First-principles data

Calculations on inverse perovskite Sc<sub>3</sub>InN (calculated at 600 K) with DFT (r2SCAN) yield a median free path (heat carriers) of 14 nm, a median speed (heat carriers) of 2.6 km/s and a median lifetime (heat carriers) of 5.9 ps.
Calculations on monazite lanthanum phosphate with DFT (r2SCAN) yield a rms displacement along one axis at 0 K (La) of 0.033 Å, a rms displacement along one axis at 0 K (P) of 0.039 Å and a rms displacement along one axis at 0 K (O) of 0.059 Å.
With hybrid DFT (HSE06), we obtain for Ba<sub>4</sub>Bi<sub>2</sub>O (barium bismuth oxide) in I4mm, tetragonal a lattice thermal conductivity in its best direction at 300 K by the Boltzmann equation in HSE06 of 1.46 W/(m K).
Calculations on Si (111) with a CaSO<sub>4</sub> (001) overlayer with r2SCAN+rVV10 yield a shortest distance across of 1.86 Å.
Calculations on Rh<sub>2</sub>Ni<sub>2</sub>AsP in P4mm, tetragonal with HSEsol yield a computed band gap of 0.00 eV.
Calculations on Cd<sub>2</sub>TiO<sub>4</sub> (cadmium titanium oxide) in Fd-3m, cubic with hybrid DFT (HSE06) yield a computed least direct gap of 3.93 eV and a computed band gap with spin-orbit coupling of 3.92 eV.
Calculations on BaBe2(BO3)2 in Fddd with hybrid DFT (HSE06) yield a computed least direct gap of 7.51 eV.
Calculations on intermetallic Rh<sub>6</sub>ZnAl<sub>5</sub> in Cmmm, orthorhombic with DFT (r2SCAN) yield a nearest neighbours (Rh–Al) of 2.56 Å and a nearest neighbours (Rh–Zn) of 2.59 Å.
Calculations on CuPt-ordered Ga<sub>2</sub>AsP with HSE12 yield a computed band gap of 2.13 eV. In the lab, Ga2AsP (alloy, F-43m) shows a band gap of 2.0 eV (300 K).
Calculations on K6O2BrCl in Cmmm with r2SCAN+rVV10 yield an electron mass (along b) of 0.41 m_e, an electron mass (along a) of 0.42 m_e and an electron mass (along c) of 0.42 m_e.
Calculations on RbCuUTe<sub>3</sub> (rubidium copper uranium telluride) in Cmcm, orthorhombic with r2SCAN+rVV10 yield a mean Bader basin volume (Rb) of 28.5 Å³, a mean Bader basin volume (Cu) of 16.4 Å³, a mean Bader basin volume (U) of 22.3 Å³ and a mean Bader basin volume (Te) of 43.4 Å³.
With r2SCAN+U, we obtain for ZnNi<sub>4</sub>O<sub>5</sub> (zinc nickel oxide) in Immm, orthorhombic an elastic constant (C11) of 341 GPa, an elastic constant (C12) of 132 GPa, an elastic constant (C13) of 155 GPa, an elastic constant (C22) of 368 GPa, an elastic constant (C23) of 130 GPa and an elastic constant (C33) of 337 GPa.
With DFT (r2SCAN), we obtain for intermetallic Zr<sub>3</sub>PdZn<sub>3</sub> in Imm2, orthorhombic a states at the Fermi level of 0.73 per eV per atom.
Calculations on intermetallic BaIr<sub>2</sub>Ga<sub>5</sub> in Immm, orthorhombic (+1.5% [001]/[100] shear strain) with DFT (r2SCAN) yield a mean distance to the nearest neighbour of 2.573 Å, a shortest distance from Ba to its first shell of neighbours of 3.560 Å and a longest distance from Ba to its first shell of neighbours of 4.285 Å.
With hybrid DFT (HSE06), we obtain for Se<sub>Sb</sub> in Ca<sub>2</sub>AuSb (calcium gold antimonide) in Fm-3m, cubic a transition level above valence band (+1/0) of 0.36 eV and a transition level below conduction band (+1/0) of 0.00 eV.
With PET-MAD-S 1.6 (machine-learned potential), we obtain for Cu2HgSiSe2Te2 in Fmm2 a lowest optical phonon at the zone centre (negative if imaginary) of 31.75 cm⁻¹.